Computed values

* Cs₂Bi₂Ga₂O₇ (P3̄m1): r2SCAN hole mass (in the ab plane) 24 m_e
* InGaZnO4 (P2/m), Sn on In's site next to interstitial H, an ordered alloy: r2SCAN binding energy (positive if they attract) (Sn_In(+1) + H_i(+1) → Sn_In–H_i(+2)) -0.42 eV
* Sr₃Pt₂Ge₄ (C2/m): r2SCAN states at the Fermi level per eV per atom of its element (Sr 4d) 0.24, states at the Fermi level per eV per atom of its element (Pt 5d) 0.21, states at the Fermi level per eV per atom of its element (Ge 4s) 0.036, states at the Fermi level per eV per atom of its element (Ge 4p) 0.31
* SiC (silicon carbide) (Pbca): r2SCAN (on a learned potential's structures, which DFT didn't relax again where its forces were small, with any size correction from that potential's own relaxations) migration barrier for interstitial Cu along the easiest path 1.51 eV
* InAlO2 (R-3m): r2SCAN volume 12 Å³/atom
* Cu2MnGe (P4/mmm): r2SCAN volume 13 Å³/atom
* Mg3Rh2Au (Cmmm): r2SCAN shear modulus 63.4 GPa, Young's modulus 161 GPa, Poisson ratio 0.27, density 8.53 g/cm³, hydrostatic bulk modulus 118 GPa, universal anisotropy index 0.25
* PbAt₂, two-dimensional structure, two layers, turned 180°, At over Pb: r2SCAN+rVV10+SOC electron affinity 4.3 eV
* RhCu7 (P-6m2): SCAN density of states within about 0.2 eV of the Fermi level 0.384 states/eV per atom
* La₂Au₄Ga₃Al (P4̄m2): r2SCAN (remark: metallic, and in good metals electrons carry most of the heat) bulk over shear modulus 2.82, longitudinal sound speed 3.82 km/s, transverse sound speed 1.87 km/s, mean sound speed 2.11 km/s, Debye temperature 228 K, minimum lattice thermal conductivity 0.56 W/(m K)
* Mn₄FeGe₃ (P3̄1m): r2SCAN + spin-orbit coupling spin magnetisation 1.58 T; vs lab value: Mn0.8Fe0.2Ge0.6 (alloy, P63/mcm): saturation moment per atom = 1.312 μB (Sucksmith balance)
* CuPtS2 (Pmna): r2SCAN elastic constant (C11) 251 GPa, elastic constant (C12) 86.6 GPa, elastic constant (C13) 94.6 GPa, elastic constant (C22) 102 GPa, elastic constant (C23) 92.0 GPa, elastic constant (C33) 118 GPa
* LiPdAu2O4 (C2/m): r2SCAN unscreened plasma energy of free electrons 3.32 eV, least unscreened plasma energy over polarisations 1.32 eV, lowest plasmon 7.98 eV, sunlight absorbed by an opaque piece 61 %, daylight through a 10 nm film 41 %, width of hyperbolic range 0.59 eV
* FrHPo (Amm2): r2SCAN+rVV10 width of hyperbolic range 2.70 eV, mean interband ε2 from 800 to 2500 nm 0.06
* Ba3LaS4 (P2/c): r2SCAN+rVV10 volume 30 Å³/atom
* Gd₃WB₇ (Cmcm): r2SCAN mean Bader charge (Gd) 1.47 e, mean Bader charge (W) 0.89 e, mean Bader charge (B) -0.76 e
* CaSn₂S₄ (Pnma): r2SCAN + spin-orbit coupling valence spin splitting 0.00 meV, valence spin splitting coefficient α 0.00 eV Å, conduction spin splitting 0.00 meV, conduction spin splitting coefficient α 0.00 eV Å
* Rb₆MnP₄ (P6₃mc): r2SCAN+rVV10 nearest neighbours (Mn–P) 2.22 Å, nearest neighbours (Rb–P) 3.35 Å
* PtZnSi (F-43m): r2SCAN volume 16 Å³/atom
* W₂Si (I4/mcm): r2SCAN bulk modulus 299 GPa
* Co₂As₂O₇ (cobalt pyroarsenate) (Cm): r2SCAN+U Neel temperature 23 K, mean field temperature 35 K, Curie Weiss temperature -35 K, magnon bandwidth 6.1 meV, fastest magnon speed 2.6 km/s, slowest magnon speed 1.7 km/s
* CsTmZnSe₃ (Cmcm): HSE06 electronic permittivity 4.92, refractive index 2.22, birefringence 0.280, reflectance below the gap 0.143, electronic polarisability 23.5 Å³ per formula unit
* LaRh₂Zn₄ (I4/mmm): r2SCAN+SOC computed band gap 0.0 eV
* 1L-YOBr/1L-WS₂: HSE06 with r2SCAN's spin-orbit shift computed lower sheet's gap 2.04 eV, computed upper sheet's gap 5.89 eV
* TlGaTe₂ (thallium gallium telluride) (I4/mcm): revTPSS lattice constant a 8.410 Å, lattice constant c 6.825 Å; vs lab value: a = 8.429 Å
* Cs₂CdCl₂Br₂ (I4/mmm): r2SCAN static dielectric constant 7
* Ti₃Ru₂Al (P4/mmm), on the lattice of Ti3Cu2Al: r2SCAN computed band gap 0.0 eV
* YSc₃O₆ (P2₁/m): r2SCAN electrons per atom (filled shells, Y 4d) 1.2, band centre from the valence band top (filled shells, Y 4d) -2.61 eV, electrons per atom (filled shells, Sc 3d) 1.2, band centre from the valence band top (filled shells, Sc 3d) -2.72 eV, electrons per atom (filled shells, O 2p) 5.0, band centre from the valence band top (filled shells, O 2p) -2.18 eV
* Ta3WO6 (R3): PET-OMAD-S (machine-learned potential) lowest optical phonon at the zone centre (negative if imaginary) 147.0 cm⁻¹
* Rb₃PdH₅ (P4/mbm), Rb-on-Pd antisite: HSE06 transition level above valence band (+3/+1) 1.41 eV, transition level below conduction band (+3/+1) 2.39 eV, transition level above valence band (+1/-1) 2.75 eV, transition level below conduction band (+1/-1) 1.05 eV
* Sn₂SSe (P4̄m2): r2SCAN computed band gap 0.0 eV
* Sc₂CoCuGa₄ (Amm2): r2SCAN electrons per atom (filled shells, Ga 4s) 1.1, band centre from the Fermi level (filled shells, Ga 4s) -6.81 eV, electrons per atom (filled shells, Ga 4p) 2.4, band centre from the Fermi level (filled shells, Ga 4p) -3.25 eV